DFT results

ZrNb₃Fe₈ intermetallic in P4̄m2, no. 115 by r²SCAN => volume per atom 14 A^3/atom
MgHfZnGa intermetallic in Pmmm, no. 47 by r²SCAN => volume per atom 17 A^3/atom
rubidium cerium scandium selenide (Rb₃CeSc₂Se₆) in C2/m, no. 12 by r2SCAN+rVV10 => volume per atom 29 A^3/atom
potassium aluminum arsenide (K₃AlAs₂) in P1̄, no. 2 by r2SCAN+rVV10 => volume per atom 31 A^3/atom [lab value: volume = 31.57 Å³/atom (diffraction)]
Cu₂InGaTe₂Se₂ in P1, no. 1 by HSE => volume per atom 26 A^3/atom
calcium aluminum gallium telluride (CaAlGaTe₄) in Ama2, no. 40 by PET-OMat-S (machine-learned potential) => volume per atom 32 A^3/atom
Ti8C3N2 in R-3m by r²SCAN => volume per atom 12 A^3/atom
copper silicide (CuSi₂) in Fm3̄m, no. 225 by r²SCAN => volume per atom 15 A^3/atom
rubidium scandium fluoride (Rb₂Sc₃F₁₁) in P2₁/m, no. 11 by r²SCAN => volume per atom 15 A^3/atom
Zr3O7 in P-1 by r2SCAN+rVV10 => volume per atom 12 A^3/atom
Pt₃Tl₂SeS in R3m, no. 160 by r²SCAN (remark: doubtful: it relaxed to a cell whose proportions differ from the given one's by over 8%) => volume per atom 22 A^3/atom
BaAg₁₀Ga₂ intermetallic in Fmmm, no. 69 by r²SCAN => volume per atom 19 A^3/atom
lutetium tantalum nitride (Lu₂Ta₃N₄) in I4/mmm, no. 139 by r²SCAN => volume per atom 13 A^3/atom
MgZn2SSe2 in Cm by SevenNet-l3i5 (machine-learned potential) => volume per atom 23 A^3/atom
Mg₂Ge₂As₃P in C2, no. 5 by LDA => volume per atom 23 A^3/atom
thallium manganese uranium chloride (Tl₂MnUCl₈) in P2/m, no. 10 by r2SCAN+U+rVV10 => volume per atom 30 A^3/atom